Computed values

Formula	Space group	Method	Remark	Result	experimental value
ordered Ba0.5Sr0.5Si2	Pnma	HSE06	-	calculated Eg^dir 1.38 eV; calculated band gap in the presence of spin-orbit coupling 1.25 eV	-
strontium metasilicate	P212121	HSE06	-	calculated Eg^dir 6.61 eV	-
cesium rubidium beryllium iodide CsRbBeI4	P21/m	HSE06	-	calculated Eg^dir 5.03 eV; calculated band gap in the presence of spin-orbit coupling 4.76 eV; calculated minimum direct band gap with spin-orbit coupling 4.76 eV	-
sodium samarium erbium telluride Na3SmEr2Te6	C2/m	HSE06	4f levels left out	calculated Eg^dir 2.44 eV; calculated band gap in the presence of spin-orbit coupling 1.46 eV; calculated minimum direct band gap with spin-orbit coupling 2.30 eV	-
Na2Ca2(CO3)3	Amm2	HSE06	-	calculated Eg^dir 6.74 eV	optical gap = 6.05 eV (powder, UV cutoff edge in diffuse reflectance)
Bi2O2F6	P21/c	HSE06	-	calculated Eg^dir 4.29 eV; calculated band gap in the presence of spin-orbit coupling 4.22 eV	-
Mn2Fe3WP6O24	R3	HSE06	-	calculated Eg^dir 2.02 eV	-
Ca3BCNBr2	Pnma	HSE06	-	calculated Eg^dir 3.15 eV; calculated band gap in the presence of spin-orbit coupling 3.15 eV	-
ZnC4N6	Pnma	GW (G0W0@r2SCAN)	-	calculated Eg^dir 7.81 eV; QP weight at the VBM 0.80; quasiparticle weight at the conduction band minimum 0.85; calculated band gap in the presence of spin-orbit coupling 7.69 eV; calculated minimum direct band gap with spin-orbit coupling 7.81 eV	-
dichromium pentoxide	Pmmn	HSE06	-	calculated Eg^dir 3.13 eV	-
FeSe2O5	C2/c	HSE06	-	calculated Eg^dir 2.81 eV	-
PtK5O2Te	P4/mmm	HSE06	-	calculated Eg^dir 1.72 eV	-
cesium neodymium molybdenum oxide CsNdMo2O8	P-3m1	HSE06	4f levels left out	calculated Eg^dir 5.60 eV	-
copper mercury oxide Cu2HgO	I41/amd	HSE06	-	calculated Eg^dir 1.60 eV; calculated band gap in the presence of spin-orbit coupling 1.51 eV; calculated minimum direct band gap with spin-orbit coupling 1.51 eV	-
PuCs2Br4Cl2	C2/m	HSE06	-	calculated Eg^dir 2.30 eV	-
indium selenide InSe3	P1	HSE06	-	calculated Eg^dir 1.55 eV	-
zirconium triselenide	Cmcm	GW (G0W0@r2SCAN)	-	calculated Eg^dir 1.52 eV; QP weight at the VBM 0.76; quasiparticle weight at the conduction band minimum 0.77; calculated band gap in the presence of spin-orbit coupling 1.18 eV; calculated minimum direct band gap with spin-orbit coupling 1.47 eV	ZrSe3 (P21/m): optical gap = 1.1 eV (for indirect transitions, at room temperature, from a Tauc plot of absorption, on a single crystal)
CuPH2Se4	P1	HSE06	-	calculated Eg^dir 2.33 eV; calculated band gap in the presence of spin-orbit coupling 2.16 eV	-
cesium barium bromide Cs6BaBr8	R-3	HSE06	-	calculated Eg^dir 5.40 eV; calculated band gap in the presence of spin-orbit coupling 5.19 eV; calculated minimum direct band gap with spin-orbit coupling 5.22 eV	-
ThCs2Cl4F2	C2/m	HSE06	-	calculated Eg^dir 6.55 eV; calculated band gap in the presence of spin-orbit coupling 6.49 eV; calculated minimum direct band gap with spin-orbit coupling 6.55 eV	-
c-zirconia	-	vdW-DF2	-	calculated Eg^dir 3.62 eV	ZrO2 (monoclinic, P21/c): smallest direct gap = 5.3 eV (electron energy loss spectroscopy)
HgMn(SCN)4	I-4	r²SCAN	-	calculated Eg^dir 2.55 eV; calculated band gap in the presence of spin-orbit coupling 2.40 eV	-